Formula, Symmetry, Functional, Average volume per atom [A^3/atom], experiment
YOCl, P4/nmm, LDA, 16, volume 16.75 Å³/atom (diffraction)
Mo1 W2, "P-3m1, trigonal", r2SCAN, 16, -
Al4 Li9, "C2/m, monoclinic", PBE, 17, volume 17.14 Å³/atom (diffraction)
Ca1 Mg2 Sb2, "P-3m1, trigonal", WC, 28, volume 28.51 Å³/atom (diffraction)